{"formula": "trigonal Al3P2Sb", "sg": "P3m1", "xc": "PET-OMat-S (machine-learned potential)", "cell volume per atom [Å3/atom]": 23.7}
{"formula": "trigonal CsV3O8", "sg": "P-3m1", "xc": "r2SCAN", "cell volume per atom [Å3/atom]": 17.4}
{"formula": "rutile SnO2", "sg": "P42/mnm", "case": "under 12 GPa", "xc": "PBE", "cell volume per atom [Å3/atom]": 11.9, "experiment": "SnO2 (P42/mnm) at ambient pressure: volume = 11.91 Å³/atom (diffraction)"}
{"formula": "tetragonal YCoGa5", "sg": "P4/mmm", "xc": "r2SCAN", "cell volume per atom [Å3/atom]": 16.9}
{"formula": "trigonal Si2S3", "sg": "P-31m", "xc": "r2SCAN", "cell volume per atom [Å3/atom]": 24.2}
{"formula": "rock-salt LaP", "sg": "Fm-3m", "case": "+0.75% uniaxial strain along [001]", "xc": "MACE-MPA-0 (machine-learned potential)", "cell volume per atom [Å3/atom]": 27.9, "experiment": "unstrained LaP (Fm-3m): volume = 27.18 Å³/atom (diffraction)"}
{"formula": "Pd", "xc": "PBE", "cell volume per atom [Å3/atom]": 15.3, "experiment": "volume = 14.75 Å³/atom (diffraction)"}
{"formula": "monoclinic SiC2F5", "sg": "C2/m", "xc": "r²SCAN+rVV10", "cell volume per atom [Å3/atom]": 14.2}